Crystal, Space group, Case, Method, Remark, Result, observed
Hg2SnSe4, "I-4, #82", -, r2SCAN+rVV10, -, Fröhlich coupling α of the electrons 0.39; binding of the electrons' large polaron 6.0 meV; Fröhlich coupling α of the holes 0.97; binding of the holes' large polaron 15.2 meV, -
ScBe2P2, "P-3m1, #164", -, isotropic Eliashberg theory in r2SCAN, -, superconducting temperature by isotropic Eliashberg theory in r2SCAN 0.0 K, -
TaMoSe4, "Cm, #8", "nanosheet, 2L", PBE+D3(BJ), -, cleavage energy 0.64 J/m², -
Rh2B, Pnnm, -, DFT-r2SCAN, -, energy of formation -0.30 eV per atom, -
β-cristobalite SiO2, I-42d, -, PW91, -, computed smallest direct gap 5.864 eV, "SiO2 (P42/mnm): optical gap 8.75 eV (single crystal, 290 K, optical absorption threshold)"
Li2CaTeI2, "I4/mmm, #139", -, an optimally tuned hybrid (PBE-based), -, tuned share of exact exchange at short range 41.3 %; spread of the Wannier function that it's tuned on 2.97 Å², -
Lu2RuZn, Fm-3m, -, isotropic Eliashberg theory in PBEsol, -, superconducting temperature by isotropic Eliashberg theory 0.0 K, -
S8O, P21, -, r2SCAN+D4, -, density 2.06 g/cm³; energy above competing phases 56 meV/atom, S8O (Pca21): density 2.13 g/cm³
PbMg(CO3)2, "R-3, #148", -, r2SCANh, -, energy of formation -1.86 eV per atom, -
LaScCo4B4, "P4/mmm, #123", -, DFT-r2SCAN, -, energy of formation -0.49 eV per atom, -
Pt7Sb, "Fm-3m, #225", -, DFT-r2SCAN, -, energy of formation -0.10 eV per atom, -
TiH2, P42/mnm, -, PET-OMAD-S (machine-learned potential), doubtful: it relaxed to a cell whose proportions differ from the given one's by over 8%, energy of formation -0.36 eV per atom, TiH2 (phase not stated): formation enthalpy -144.3 kJ/mol (298 K)
c-Si, -, 6 GPa, DFT-PBE, doubtful, mean linear thermal expansion coefficient at 300 K 1.100 10⁻⁶/K, "Si (diamond cubic, Fd-3m) at ambient pressure: linear thermal expansion coefficient 2.6 10⁻⁶/K (300 K)"
La2FeAlO6, "R-3, #148", -, r2SCAN+U, -, computed least direct gap 2.67 eV, -
NiFeO(PO4), "C2/c, #15", transition: Néel, "r2SCAN linear response, mean field", -, mean-field Néel temperature by linear response 512 K, -
Ca6AsP2I3, "C2/m, #12", -, DFT (LDA), -, hole mass (harmonic mean over directions) 0.601 m_e, -
omega-phase Ti, -, -, DFT-PBE, without LO-TO splitting, top optical phonon 225 cm⁻¹, -
TiPtSi2, "Pmn21, #31", "Ge-for-Si substitution (site 1 of 2), dopant: Ge, 25%", DFT-PBE, -, lattice constant a 3.595 Å; lattice constant b 5.555 Å; lattice constant c 6.352 Å; mean distance from the doped site to its 8 nearest neighbours 2.639 Å; change in volume per atom 2.104 %, -
B2 MnZn, Pm-3m, -, DFT-PBE, -, density 7.24 g/cm³; energy above competing phases 95 meV/atom; cohesive energy 2.43 eV/atom; states at Fermi level 0.54 per eV per atom, -
GaAl4N5, P3m1, -, DFT-HSE06, -, computed least direct gap 4.55 eV, -
Bi2HgSe4, C2/m, -, r2SCAN+rVV10, -, energy of formation -0.39 eV per atom, -
2H-MoTe2, P63/mmc, -, r2SCAN+rVV10, -, density-of-states mass of the electrons 1.85 mₑ; electron mass in the lightest direction 0.54 mₑ; electron mass in the heaviest direction 0.57 mₑ; electrons' distance to the next band at their edge 0.69 eV; density-of-states mass of the holes 1.45 mₑ; hole mass in the lightest direction 1.18 mₑ, -
NaSbF6, "Fm-3m, #225", -, DFT-r2SCAN, -, "electronic permittivity 1.71; lowest optical vibration at Γ -31 cm⁻¹; highest vibration at Γ, with the longitudinal shift 698 cm⁻¹", -
Rh3Sn, "Pm-3m, #221", -, DFT-r2SCAN, -, net moment 0.00 μB per atom, -
ZrSnSe4, "P2/m, #10", "nanosheet, 2L", PBE+D3(BJ), -, cleavage energy 0.41 J/m², -
TiN, "P-6m2, #187", -, DFT-PBE, -, density 5.202 g/cm³; mean distance to the nearest neighbour 2.154 Å; lattice constant a 2.904 Å; lattice constant c 2.705 Å; mean distance from the Ti site to its 6 nearest neighbours 2.154 Å, "TiN (cubic (fcc), Fm-3m): density 5.4 g/cm³"
cubic ZnSe, -, -0.75% (001) biaxial strain, HSE06@PBE, -, computed band gap 2.38 eV, "unstrained ZnSe (F-43m): band gap 2.58 eV (298 K, direct)"
InF3, "R-3c, #167", temperature: 300, "Boltzmann equation in PET-MAD, on a structure that the potential relaxed and DFT didn't", -, share of the lattice thermal conductivity that is tunnelling between modes at 300 K by the Boltzmann equation in a learned potential 8 %; share of the heat-carrying phonons' scattering that is by four-phonon collisions at 300 K by the Boltzmann equation in a learned potential 17 %; free path beyond which half of the heat is carried at 300 K by the Boltzmann equation in a learned potential 13.6 nm, -
Hg2Cd (310) surface, "I4/mmm, #139", -, DFT-r2SCAN, -, work function 4.06 eV, -
BiInP2S6, P21, (10-1) surface, r2SCAN+rVV10, -, surface semilocal ionisation energy 5.52 eV; surface semilocal electron affinity 3.91 eV, -
Li4SO, P4/mmm, -, HSE06@PBE, -, computed band gap 3.76 eV, -
Cs2Pt3Po4, "Fmmm, #69", -, r2SCAN+rVV10, -, net moment 0.00 μB per atom, -